According to Meep, on r²SCAN, In4SbTe3 (space group I4/mmm) has a wire-grid extinction ratio (ER) at λ = 193 nm of 13.6 dB and a transmittance of the wire-grid polariser at a wavelength of 193 nm of 26 %.
According to DFT-r2SCAN, RhCu<sub>3</sub> (space group Cmmm, no. 65) has a Fermi-level density of states of 0.67 per eV per atom.
According to isotropic Eliashberg theory in r²SCAN, YZr2N3 (space group P4/nmm) (spin-orbit: if heavy) has a superconducting critical temperature T<sub>c</sub> from the isotropic Eliashberg equations of 11.8 K.
According to DFT-r2SCAN, Mg4Au3Ge (space group P4/mmm) (remark: metallic, and in good metals electrons carry most of the heat) has a K/G of 3.25, a P-wave velocity V<sub>P</sub> of 3.60 km s⁻¹, a v<sub>t</sub> of 1.68 km s⁻¹, a Debye velocity of 1.89 km s⁻¹, a T<sub>D</sub> of 215 K and a κ<sub>min</sub> of 0.57 W/mK.
At the r²SCAN+D3(BJ) level, SnTeS<sub>4</sub> (space group P-1, no. 2) (P-1 ordering, 58% unlike pairs) shows an energy relative to the ordered C2/m structure of -5.619 meV per atom.
At the DFT-HSE06 level, Sc substituting for Sr in cubic perovskite SrFeO3 (space group Pm-3m) (1 in 7) shows a net spin magnetisation per cell of 29 μB and a maximum site-projected spin moment of 3.660 μB.
At the DFT-r2SCAN level, H6NaRb2Y (space group Fm-3m, #225) shows a net magnetization of 0.0 μB per atom.
At the DFT-HSE06 level, C<sub>8</sub>H<sub>5</sub>CoKO<sub>5</sub> (space group C2/c, no. 15) shows a calculated E<sub>gap</sub> of 3.3 eV.
According to r²SCAN+U, Ba<sub>3</sub>Cr<sub>2</sub>O<sub>6</sub> (space group R-3c, no. 167) has an electric field gradient (EFG) V<sub>zz</sub> at barium nuclei of 15.1 ×10²¹ V/m², an EFG asymmetry parameter η at the Ba site of 0.71, an absolute value of eQV_zz/h at the barium nucleus of 86.3 MHz, a highest zero-field quadrupole resonance frequency of the Ba nuclei of 46.7 MHz, an electric field gradient (EFG) V<sub>zz</sub> at oxygen nuclei of -3.97 ×10²¹ V/m² and an EFG asymmetry parameter η at the O site of 0.59.
According to DFT-PBEsol, the (110) surface of Ti2V2Mn (space group I4/mmm) (8.5 Å film) has a DOS near E<sub>F</sub> (about ±0.2 eV) of 1.542 states/eV per atom.
According to r²SCAN+rVV10, C16H8Br4I3S12 (space group P-1) has an interband ε<sub>2</sub> at 0.5 eV of 1.0, an interband ε<sub>2</sub> at 0.75 eV of 1.2, an interband ε<sub>2</sub> at 1 eV of 1.4, an interband ε<sub>2</sub> at 1.25 eV of 1.7, an interband ε<sub>2</sub> at 1.5 eV of 0.27 and an interband ε<sub>2</sub> at 2 eV of 0.25.
According to r²SCAN+rVV10, KTlSiTe2S (space group C2/m) has a Bader volume averaged over K sites of 23.0 Å3, a Bader volume averaged over Tl sites of 32.7 Å3, a Bader volume averaged over Si sites of 11.2 Å3, a Bader volume averaged over Te sites of 47.2 Å3 and a Bader volume averaged over S sites of 33.4 Å3.
Experimentally, MnFeCoGa (F-43m) has a saturation moment per atom of 0.8025 μB (5 K, SQUID magnetometry). At the DFT-r2SCAN level, LiMgPdSn-type MnFeCoGa (remark: the magnetic order is undecided) shows a maximum on-site magnetic moment of 3.17 μB, a volume magnetization μ<sub>0M</sub> of 0.00 T, an absolute DOS spin polarization at E<sub>F</sub> of 0.00 % and an E(lowest non-FM order) − E(FM) of -42 meV per magnetic atom.
At the r²SCAN and PBEsol+U level, AgCrTiS<sub>4</sub> (space group Cm, no. 8) shows an elastic stiffness constant C<sub>11</sub> of 67.8 GPa, an elastic stiffness constant C<sub>12</sub> of 34.2 GPa, an elastic stiffness constant C<sub>13</sub> of 47.7 GPa, an elastic stiffness constant C<sub>22</sub> of 143 GPa, an elastic stiffness constant C<sub>23</sub> of 41.2 GPa and an elastic stiffness constant C<sub>33</sub> of 108 GPa.
At the r²SCAN+rVV10 with HSE06 band edges level, a Fm-3m NaI(100)/F-43m SiC(110) stack shows an E<sub>v</sub>(NaI) - E<sub>v</sub>(SiC) of -0.947 eV and an E<sub>c</sub>(NaI) - E<sub>c</sub>(SiC) of 1.30 eV.
At the r²SCAN+rVV10 level, C<sub>6</sub>H<sub>16</sub>Br<sub>6</sub>N<sub>4</sub>O<sub>4</sub>Re (space group P-1, no. 2) shows an elastic stiffness constant C<sub>24</sub> of -5.2 GPa, an elastic stiffness constant C<sub>25</sub> of -3.4 GPa, an elastic stiffness constant C<sub>26</sub> of -1.7 GPa, an elastic stiffness constant C<sub>34</sub> of 0.7 GPa, an elastic stiffness constant C<sub>35</sub> of 3.0 GPa and an elastic stiffness constant C<sub>36</sub> of 3.4 GPa.